First-principles data

cubic Rb2TiF6 by r²SCAN+rVV10, harmonic => upper-to-lower edge frequency ratio of the lowest phonon band gap (r2SCAN, 1 if no gap) 1.14, r2SCAN zero-point vibrational energy 45.4 meV/atom, r²SCAN-calculated S_vib at 298 K 280.8 J/(mol K), CV(298 K) from r2SCAN harmonic phonons 192.6 J/(mol K)
PdSn2 (space group Fm-3m) by PBEsol with the coupling to phonons => electronic heat capacity coefficient γel 3.79 mJ/(mol K²); vs lab value: PdSn2 (I41/acd): Sommerfeld coefficient 5.13 mJ/(mol K²) (at low temperatures, from the heat capacity, on a single crystal)